Computed values

orthorhombic WP was studied in CHGNet 0.3.0 (machine-learned potential), where its bulk modulus K equals 159 GPa. orthorhombic Sc3Ge4 [Cmcm] was studied in DFT (r2SCAN), where its bulk modulus K equals 91 GPa. Within DFT (r2SCAN), monoclinic IrP3O9 [Cc] is found to have a bulk modulus K of 66 GPa. cubic RhLaTe [F-43m] was studied in r²SCAN+rVV10, where its bulk modulus K equals 97 GPa. Within DFT (r2SCAN), orthorhombic Ti2GeSi3 [C222_1] is found to have a bulk modulus K of 141 GPa. Within DFT (r2SCAN), tetragonal ZnZr2Sb3 [P-4m2] is found to have a bulk modulus K of 94 GPa. Within DFT (r2SCAN), BaPt6B2 [P6/mmm] is found to have a bulk modulus K of 163 GPa. tetragonal CdMgGe2As4 [I-4] was studied in PET-OMat-S (machine-learned potential), where its bulk modulus K equals 50 GPa. monoclinic SnGe3Se8 [C2] was studied in DFT (r2SCAN), where its bulk modulus K equals 18 GPa. orthorhombic In6YCa5 [Immm] was studied in DFT (r2SCAN), where its bulk modulus K equals 42 GPa. Within r²SCAN+rVV10, LiBi3S5 [C2/m] is found to have a bulk modulus K of 47 GPa. orthorhombic Ga3Cu2Sr [Cmcm] was studied in DFT (r2SCAN), where its bulk modulus K equals 79 GPa. Within DFT (r2SCAN), fluorite-type SrBr2 is found to have a bulk modulus K of 31 GPa. Within DFT (r2SCAN), rhombohedral Sn2AlPd4Ca [R-3m] is found to have a bulk modulus K of 76 GPa. Within r²SCAN+rVV10, monoclinic SnAl2GaSe6 [C2/c] is found to have a bulk modulus K of 19 GPa. CuAlTeSe [I212121] was studied in DFT (r2SCAN), where its bulk modulus K equals 62 GPa. Within DFT (r2SCAN), orthorhombic Ti2CaN3 [Immm] is found to have a bulk modulus K of 180 GPa. YGa2 [P6/mmm] was studied in DFT (r2SCAN), where its bulk modulus K equals 82 GPa. Within hybrid DFT (HSE06), tetragonal AlRhMo [I4mm] is found to have a bulk modulus K of 237 GPa. Within DFT (PBEsol), orthorhombic CuScCaTe3 [Cmcm] is found to have a bulk modulus K of 48 GPa. Within DFT (r2SCAN), tetragonal Ir4Co [I4/m] is found to have a bulk modulus K of 332 GPa. tetragonal Au2RhSc3 [P4/mmm] was studied in DFT (r2SCAN), where its bulk modulus K equals 126 GPa. Within r²SCANh, NdPO4 [P21/c] is found to have a bulk modulus K of 129 GPa. In the lab, it shows a bulk modulus of 127 GPa (polycrystal). Within DFT (r2SCAN), orthorhombic ZnPdCa [Pnma] is found to have a bulk modulus K of 72 GPa.